Calculated properties

## K4ZnGa12P10 (I-43m)
r²SCAN results
volume: 20.6 A^3/atom

## Al2PAs (R-3m)
r²SCAN results
volume: 17.1 A^3/atom

## MnAg2GeS4 (Pna21)
r²SCAN results
volume: 22.1 A^3/atom

## cubic BAs (F-43m)
r²SCAN results
volume: 13.7 A^3/atom
experiment: volume 13.63 Å³/atom (diffraction)

## PdRb2AsP (P21/m), +1.2% equibiaxial strain in (001)
PBEsol results
volume: 29.3 A^3/atom

## Ti8C7N (P4332)
r²SCAN results
volume: 10.0 A^3/atom

## Pu2Ca3SrN6 (C2/m)
r²SCAN results
volume: 15.5 A^3/atom

## Sn4Cu3 (C2/m)
PBEsol results
volume: 19.3 A^3/atom

## ordered Zn0.5Cd0.5At2 (P2221)
PET-MAD-S 1.6 (machine-learned potential) results
remark: doubtful: it relaxed to a cell whose proportions differ from the given one's by over 8%
volume: 41.9 A^3/atom

## Sn2Cu (Fm-3m)
rSCAN results
volume: 22.2 A^3/atom

## Pb4Ge3Sn (Amm2), at 1 GPa
rSCAN results
volume: 32.8 A^3/atom

## Li6NdB3O9 (P21/c)
r²SCAN results
volume: 10.3 A^3/atom

## Pd6MnTa (P4/mmm)
r²SCAN results
volume: 15.0 A^3/atom

## InBa3O4F (I4/mcm)
SevenNet-l3i5 (machine-learned potential) results
volume: 19.0 A^3/atom

## CuLaAsP (Imm2)
r²SCAN results
volume: 20.4 A^3/atom

## L12 InLa3 (Pm-3m)
r2SCAN+rVV10 results
volume: 32.0 A^3/atom
experiment: volume 32.88 Å³/atom (diffraction)

## Sc3SrAs3 (R3m)
r²SCAN results
volume: 24.3 A^3/atom

## PuPdLi4O6 (C2)
r²SCAN results
volume: 10.1 A^3/atom

## Al2CuAgS4 (I-42m), +1% equibiaxial strain in (001)
HSE06 results
volume: 20.0 A^3/atom

## Zn2Pt2Ba3As4 (P-3m1)
r2SCAN+rVV10 results
volume: 24.8 A^3/atom

## GaCdAsS (I212121)
r2SCAN+rVV10 results
volume: 23.7 A^3/atom

## MnAgF6 (P-1)
r2SCAN+U results
volume: 12.7 A^3/atom

## TiSb2O7 (P21/c), spin-restricted
r2SCAN+rVV10 results
volume: 11.1 A^3/atom

## PSeF3 (Pmn21), pressure: 8 GPa
PET-MAD-S 1.6+D3(BJ) (machine-learned potential) results
volume: 14.2 A^3/atom

## CdBaAsF (P4/nmm)
HSE06 results
volume: 23.6 A^3/atom

## Al5Mg (Amm2)
r²SCAN results
volume: 16.9 A^3/atom

## RuAsO4 (I41md)
HSE06 results
volume: 9.9 A^3/atom

## Tl4Os7ThPr22 (Cmc21)
r²SCAN results
volume: 29.6 A^3/atom

## orthorhombic GeS (Pnma)
r2SCAN+rVV10 results
volume: 21.1 A^3/atom
experiment: volume 20.54 Å³/atom (diffraction)

## Zn2Tl2Si8O19 (C2)
r²SCAN results
volume: 13.6 A^3/atom

## Sn2Rh2Ba (P21/c)
r²SCAN results
volume: 25.5 A^3/atom

## NiCeAsH2 (P63/mmc)
r²SCAN results
volume: 12.6 A^3/atom